First-principles data

compound	symmetry	case	theory	remark	result	expt.
NaSnC6	P-3m1, no. 164	-	r2SCAN+rVV10	-	density 3.20 g/cm³; energy above competing phases 21 meV/atom; cohesive energy 6.40 eV/atom; states at Fermi level 0.13 per eV per atom	-
gamma′-gallium selenide	-	-	r2SCAN+D4	-	density-of-states mass of the electrons 0.15 mₑ; electrons' least distance to the next band, among the states near their edge 1.23 eV; electron mass in the lightest direction 0.15 mₑ; electron mass in the heaviest direction 0.18 mₑ; electrons' distance to the next band at their edge 1.29 eV; density-of-states mass of the holes 0.71 mₑ	GaSe (phase not stated): electron mass 1.6 m_e (along c)
Cd2HgSeTe2	I-4m2	-	Stillinger-Weber (force field)	without LO-TO splitting	highest zone-center phonon 239 cm⁻¹	-
LiI (lithium iodide)	Cmcm, no. 63	-	DFT-r2SCAN	doubtful	mean distance to the nearest neighbour 2.820 Å; lattice constant b 14.65 Å; mean distance from the Li site to its 7 nearest neighbours 3.153 Å	-
ZrGa2	Cmmm, no. 65	-	DFT-r2SCAN	-	shear modulus 71 GPa; Young's modulus 174 GPa	-
PbCdF4	P4/mmm, no. 123	temperature: 300	PET-OMAD, anharmonic (SCPH), at 300 K (on a structure that the potential relaxed and DFT didn't)	-	volume at 300 K by SCPH in a learned potential 15.28 Å³ per atom	-
Na3LiS4	P-3m1, no. 164	biaxially strained by +2.4% in the (0001) plane, cell otherwise fixed	GW (G0W0 from PBE)	-	calculated smallest direct gap 3.021 eV	-
BaSr4O5	I4/m, no. 87	-	an optimally tuned hybrid (PBE-based, with a spin-orbit correction)	-	calculated excess of the least direct gap over the band gap, by the optimally tuned hybrid 0.00 eV	-
CsNa2Lu3F12	P3, no. 143	-	DFT-PBE	-	density 6.39 g/cm³; energy above competing phases 108 meV/atom; cohesive energy 5.14 eV/atom	-
Ba2Fe4Cr2O11	C2	transition: Néel	r2SCAN+U fit to orders	-	mean-field Néel temperature by the fit to orders 1259 K; Curie-Weiss temperature by the fit to orders -1042 K; magnon bandwidth by the fit to orders 139 meV; magnon speed by the fit to orders 32.4 km/s	-
delafossite copper gallium oxide	R-3m, no. 166	-1% isotropic strain within the (0001) plane	PET-OMAD-S (machine-learned potential)	-	energy relative to the unstrained cell 1.975 meV/atom; mean in-plane stress, positive in tension -2.949 GPa	-
Sc3SnB	Pm-3m, no. 221	-	DFT-r2SCAN	-	volume 20.1 Å³ per atom	volume 19.10 Å³/atom (diffraction)
Tl2HgF6	Cmmm	-	DFT-r2SCAN	-	shear modulus 13 GPa; Young's modulus 36 GPa	-
NSCl3	P21/m, no. 11	-	rev-vdW-DF2	-	formation energy 0.11 eV per atom	-
romarchite (tin monoxide)	-	atomically thin sheet, 2 monolayers	PBE+D3(BJ)	-	cleavage energy 0.58 J/m²	-
Fe2PdPtNi4	Pmm2, no. 25	1/1 superlattice	LAK	-	magnetic moment 1.30 μB per atom	-
delafossite LuAgO2	R-3m	-	HSE06, of the electrons alone, at long wavelengths	-	birefringence 0.056; refractive index 2.076	-
In2(BF4)F	Pnnm, no. 58	-	DFT-r2SCAN	-	calculated Kane energy of the transition across the least direct gap 2.07 eV	-
AcTiO3	Pm-3m, no. 221	double counting: following, kelvin: 600	PBEsol+DMFT at 600 K, paramagnetic	-	paramagnet's gap by DMFT 0.0 eV; mass enhancement by DMFT 1.7; electronic heat capacity coefficient γ by DMFT, per formula unit 8.0 mJ/(mol K²); paramagnet's largest lasting local moment along one axis by DMFT 0.3 μB; largest instantaneous local moment along one axis by DMFT 1.35 μB	-
CaAlSiO4(OH)	P212121, no. 19	-	DFT-r2SCAN	-	electronic permittivity 2.99; lowest optical vibration at Γ 142 cm⁻¹; highest vibration at Γ, with the longitudinal shift 2795 cm⁻¹; mean frequency of the polar vibrations 324 cm⁻¹	-
ScCoC	P42/mmc, no. 131	-	DFT-r2SCAN	-	formation energy -0.38 eV per atom	-
Sn2BrF3	P-3m1, no. 164	-	DFT-HSE06	-	volume 24.3 Å³ per atom	-
LiMgFeF6	P-421m, no. 113	-	r2SCAN+U	-	formation energy -3.14 eV per atom	-
Mg2CuGe	F-43m, no. 216	-	PET-OMat-S (machine-learned potential)	-	lowest optical phonon at the zone centre (negative if imaginary) 47.24 cm⁻¹	-
LiAuCl2	Ibam, no. 72	-	r2SCAN+rVV10	-	density 5.26 g/cm³; energy above competing phases 56 meV/atom; cohesive energy 3.19 eV/atom	-
NbXeBr5	P-1, no. 2	-	r2SCAN+rVV10	-	density 4.27 g/cm³; energy above competing phases 9 meV/atom; cohesive energy 2.91 eV/atom	-
Cs2(NH2)F	Cm, no. 8	-	r2SCAN+rVV10	-	formation energy -1.25 eV per atom	-
Pt4Si	P4/nmm	-	r2SCAN, from the Fermi surface	-	mean plasma frequency 5.37 eV	-
CaCuAs	P63/mmc, no. 194	-	DFT-HSE06	-	calculated least direct gap 1.28 eV	-
Rb2CrH5	P4/mmm, no. 123	-	DFT-r2SCAN	-	formation energy -0.24 eV per atom	-
LiSbTe2	R-3m	-	HSE06+D3	-	calculated least direct gap 1.07 eV; density 6.16 g/cm³; energy above competing phases 17 meV/atom	-
AgCdTeI	R3m, no. 160	-	r2SCAN+rVV10	-	magnetic moment 0.00 μB per atom	-